r2SCAN+rVV10 gives trigonal CsNa₂Au₃Bi₂ (P-3m1) a volumetric mass density of 7.29 g cm⁻³, an energy relative to the most stable decomposition products of 121 meV per atom and a cohesive energy of 2.70 eV atom⁻¹.

PBE predicts that hexagonal YGa₂ (P6/mmm) has a V/N of 21.2 Å³ per atom. Measurements on YGa2 (P6/mmm) find a volume of 21.05 Å³/atom (diffraction).

HSE06 predicts that LiBC (P63/mmc) has a theoretical minimum vertical gap between the valence and conduction bands of 1.95 eV, a volumetric mass density of 2.19 g cm⁻³ and an energy relative to the most stable decomposition products of -95 meV per atom.

r2SCAN gives orthorhombic MnTeO₃ (Pnma) a magnetic moment per atom of 0.00 μB per atom.

r2SCAN+rVV10 predicts that CsLiMnSe2 (I-4m2) has an E_f of -1.34 eV atom⁻¹.

PBE predicts that orthorhombic Hf₃Pt₃Si₂ (Cmcm) has a volumetric mass density of 13.96 g cm⁻³, an energy relative to the most stable decomposition products of 127 meV per atom, a cohesive energy of 6.59 eV atom⁻¹ and a DOS(EF) of 0.39 per eV per atom.

HSE06 predicts that wurtzite AlP (P6₃mc) has a magnetic moment per atom of 0.00 μB per atom.

LAK gives cubic Ba₂YNbO₆ (Fm-3m) (+2% equibiaxial strain in (111)) an E_strained − E_unstrained of 9.614 meV per atom and a direction-averaged in-plane stress σip (positive for tension) of 4.952 GPa.

dynamics in feram gives KNbO3 (P4mm) (kelvin: 425) a Curie point calculated with the feram code of 412 K and a P(425 K) from feram of 0.0 μC/cm².

r2SCAN predicts that cubic Al (Fm-3m) (-0.8% equibiaxial strain in (111)) has an intrinsic resistivity at 300 K of 2.0 μΩ-cm. When unstrained Al (Fm-3m) is measured, the resistivity is 2.8 μΩ cm (bulk).

r2SCAN, for the best-conducting or the mean polarisation predicts that tetragonal YTiGe (P4/nmm) has an energy of the lowest-lying plasmon mode for the most conducting or the mean polarization of 15.46 eV.

PBE predicts that B11 TiAu has a theoretical electronic band gap of 0.00 eV.

r2SCAN predicts that cubic UNpCo₂ (P2₁3) has a transport spin polarisation Pt (negative for minority spin) of 0.0 %, a ħω_p (minimum over directions) of 1.80 eV, a maximum directional plasma frequency ωp,max of 1.80 eV, a ρλ of 23.2 10⁻¹⁶ Ω m², a minimum ρλ over the transport axes of 23.2 10⁻¹⁶ Ω m² and a product of bulk resistivity and mean free path along the least favourable axis of 23.2 10⁻¹⁶ Ω m².

r2SCAN gives tetragonal Ti₆Nb₇Mo₃Cu₂ (P4mm) a volumetric mass density of 7.59 g cm⁻³, an energy relative to the most stable decomposition products of 51 meV per atom, a cohesive energy of 5.47 eV atom⁻¹ and a DOS(EF) of 1.32 per eV per atom.

PBEsol gives hexagonal La₃PdAg₂In₃ (P-62m) a magnetic moment per atom of 0.00 μB per atom.

r2SCAN+rVV10 gives hexagonal NaRaP (P6₃/mmc) (remark: without LO-TO splitting) a highest Γ-point phonon frequency of 247 cm^-1.

diffusion Monte Carlo on cohesion (with LDA's fixed nodes) gives BeSiN2 (Pmc21) a cohesive energy E_coh from diffusion quantum Monte Carlo of 5.87 eV atom⁻¹.

PBEsol with the coupling to phonons gives tetragonal SrNiN (P4₂/mmc) a linear specific heat coefficient of 3.11 mJ/(mol K²).

r2SCAN gives MgGeO₃ ilmenite a static dielectric constant of 10.2. In experiments on MgGeO3 (Pbca), the static permittivity is 6.8 (polycrystal, microwave dielectric measurement).

r2SCAN+rVV10 predicts that rhombohedral Pd₃H₄ (R-3m) has a V/N of 8.6 Å³ per atom.

r2SCAN predicts that NaCl-type ScS (under uniaxial strain of +2.4% in the [001] direction) (remark: doubtful) has a phonon resistivity ρph perpendicular to c at T = 300 K of 49.36 μΩ-cm, a ρc (phonon-limited, 300 K) of 69.72 μΩ-cm, a λe-ph of 1.599 and an average distance an electron travels between collisions at 300 K of 1.871 nm. As measured, unstrained ScS (Fm-3m) has a resistivity of 20 μΩ cm (300 K). As measured, unstrained ScS (rocksalt, Fm-3m) has an electron–phonon coupling constant of 0.61 (ceramic, by McMillan's formula, specific heat with McMillan formula).

r2SCAN gives tetragonal Li₁₀Ag₂O₇ (I-4m2) a V/N of 9.4 Å³ per atom.

PBE predicts that K2MnBr6 (Fm-3m) has a largest atomic magnetic moment of 2.94 μB, a saturation magnetization of 0.00 T and an E(lowest non-FM order) − E(FM) of -5 meV per magnetic atom.

PBEsol gives TlInS₂-II (R-3m) a V/N of 23.4 Å³ per atom. Measurements on it find a volume of 23.39 Å³/atom (diffraction).